Computed values

MnPS3 [C2/m]
functional: optB86b-vdW
remark: in its own antiferromagnetic order
magnetic moment: 0.00 μB/atom

Pr2GeBrCl [P3m1]
functional: r2SCAN+rVV10
remark: 4f levels left out
energy above hull: 7 meV/atom
density: 5.12 g/cm³

kilchoanite (Ca3Si2O7)
functional: DFT (r2SCAN)
electron Frohlich coupling: 2.66
electron polaron binding: 170 meV
electron polaron mass: 0.90 m_e
mean longitudinal polar phonon: 61 meV

Y2In2BN5 [R-3m]
functional: DFT-PBEsol
hole mass (harmonic mean over directions): 0.646 m_e

Ba4TiNb9O18 [P4/mmm]
functional: DFT (r2SCAN)
density: 6.74 g/cm³
energy above competing phases: 5 meV/atom
cohesive energy: 6.66 eV/atom
states at Fermi level: 0.15 per eV per atom

chalcopyrite ZnSiSb2, Sb_Zn defect, under the most favorable growth conditions for the defect
functional: r2SCAN+rVV10 with HSE06 band edges
remark: further charges may be stable
formation energy with Fermi level in mid gap: 2.31 eV

Ir [P42/mnm]
functional: DFT (r2SCAN)
states at Fermi level with spin-orbit coupling: 1.18 per eV per atom
cohesive energy with spin-orbit coupling: 6.24 eV/atom
experiment: Ir (fcc, Fm-3m): cohesive energy = 665.3 kJ/mol (sublimation enthalpy at 298 K)

rutile SnO2, Nb_Sn-Al_Sn pair
functional: hybrid DFT (HSE06)
transition level above valence band (+1/0): 0.38 eV
transition level below conduction band (+1/0): 2.46 eV

SmCo2In [Pmma]
functional: DFT (r2SCAN)
net moment without 4f moments: 0.00 μB per formula unit

YMg2Al5 [I4/mmm]
functional: DFT (r2SCAN)
absorption of a small sphere in water (400 to 700 nm): 8.9 μm²/μm³
absorption of a small sphere in water (700 to 1350 nm): 3.3 μm²/μm³

Na4NiIn3O8 [R-3m]
functional: r2SCAN+U
volume: 11.8 Å³/atom

ordered Hf0.5Zr0.5O2 [P2_1/c], calculated at 600 K
functional: DFT (r2SCAN)
lattice thermal conductivity: 6.8 W/(m K)
isotopically pure lattice thermal conductivity: 6.8 W/(m K)
lattice thermal conductivity in 100 nm grains: 5.2 W/(m K)
lattice thermal diffusivity: 2.3 mm²/s
isochoric heat capacity: 3.03 MJ/(m³ K)
heat capacity weighted anharmonic linewidth percent of frequency: 4.2

Na3Li3In2F12 [Ia-3d]
functional: DFT (r2SCAN)
gap slope with pressure: 35.7 meV/GPa
computed gap slope with log volume: -1.57 eV
computed least direct gap slope with log volume: -1.57 eV
hydrostatic bulk modulus: 44.0 GPa

Ag3Zn2Al [P4/mmm]
functional: DFT (r2SCAN)
states at the Fermi level: 0.20 per eV per atom

P4/nmm HfSiS(001) on Ia-3 Sc2O3(100)
functional: r2SCAN+rVV10
shortest distance across: 2.01 Å
interface dipole: 0.70 eV

Ba2TiGe2O8 [P4bm]
functional: DFT (r2SCAN)
volume: 15.8 Å³/atom
experiment: Ba2TiGe2O8 (Cmm2): volume = 15.61 Å³/atom (diffraction)

P2O2Te [I4/mmm]
functional: hybrid DFT (HSE06)
lowest optical phonon at the zone centre (negative if imaginary): -473.2 cm⁻¹

Ra3Ti2O7 [I4/mmm]
functional: r2SCAN shifted to the HSE06 gap
refractive index at long wavelengths: 2.20
electronic permittivity: 4.83
refractive index at 589 nm: 2.28
birefringence at long wavelengths: 0.046
birefringence at 589 nm: 0.048
Abbe number: 19

TiNbGa [P63/mmc], (11-20) surface
functional: DFT (r2SCAN)
work function: 4.49 eV

CaMgSi2O6 [C2/c], V_O defect, Wyckoff position 8f (0.13, 0.1, 0.69)
functional: DD-RSH-CAM
remark: further charges may be stable
transition level above valence band (+2/0): 5.45 eV
transition level below conduction band (+2/0): 3.60 eV

FePt2Sb [I4/mmm], lattice parameters set to FeRh2Sb values
functional: DFT-PBEsol
density of states within about 0.2 eV of the Fermi level: 1.128 states/eV per atom
mean Fermi velocity: 2.718 10⁵ m/s
spin polarisation near the Fermi level: -34.14 %
largest spin moment on one atom: 2.617 μB

MgAl2Te3Se [P1]
functional: r2SCAN+rVV10
elastic constant (C24): 2.9 GPa
elastic constant (C25): 0.5 GPa
elastic constant (C26): 1.3 GPa
elastic constant (C34): 2.8 GPa
elastic constant (C35): -2.9 GPa
elastic constant (C36): 0.2 GPa

SrInBi [Pnma]
functional: r2SCAN+rVV10
mean Bader charge (Sr): 1.41 e
mean Bader charge (In): -0.09 e
mean Bader charge (Bi): -1.31 e

β-CuB4O7, calculated at 300 K
functional: DFT (r2SCAN)
cubic forces at classical thermal displacements percent of harmonic: 10
four phonon percent of heat carrying phonons scattering: 5
tunnelling percent of conductivity: 2

theta-Al2O3 [C2/m], Ga_Al-F_O pair
functional: hybrid DFT (HSE06)
transition level above valence band (+1/-1): 5.19 eV
transition level below conduction band (+1/-1): 1.38 eV

TiNi2Al5 [P2/m]
functional: DFT-PBEsol
bulk modulus: 125 GPa

Lu2O3 [C2/m]
functional: DFT-PBEsol
lowest optical phonon at the zone centre (negative if imaginary): 46.26 cm⁻¹
mean electronic relative permittivity: 4.557
long-wavelength refractive index (mean over directions): 2.135
experiment: Lu2O3 (Ia-3): electronic permittivity = 4, refractive index = 1.91 (polycrystal, at 1060 nm, prism method)

monolayer HfS2 stacked on monolayer MoSi2N4
functional: r2SCAN+rVV10
binding energy: 16.78 meV/Å²
spacing: 3.298 Å
interface dipole: 0.102 eV

alpha-Ga2O3 [R-3c], Sn on Ga's site
functional: r2SCAN with HSE06 band edges
remark: further charges may be stable
transition level above valence band (+1/0): 4.60 eV
transition level below conduction band (+1/0): 0.02 eV
experiment: Ga2O3 (β, C2/m): defect level below the conduction band = 10 meV (for Sn, donor, activation energy)

ordered AlP0.75As0.25 [P-4m2]
functional: DFT-PBEsol
lowest optical phonon at the zone centre (negative if imaginary): 91.88 cm⁻¹
mean lattice thermal conductivity at 300 K: 42.24 W/(m K)
lattice thermal conductivity across the c axis at 300 K: 47.47 W/(m K)
lattice thermal conductivity along the c axis at 300 K: 31.79 W/(m K)
mean lattice thermal conductivity at 300 K with a single isotope of each element: 42.24 W/(m K)
mean electronic relative permittivity: 8.615

In3SnI5 [P2_1/c]
functional: r2SCAN+rVV10
field gradient Vzz (Sn): -1.84 ×10²¹ V/m²
field gradient's asymmetry (Sn): 0.97

Pt13Ag3 [Amm2]
functional: DFT (r2SCAN)
resistivity times mean free path along worst axis: 9.36 ×10⁻¹⁶ Ω m²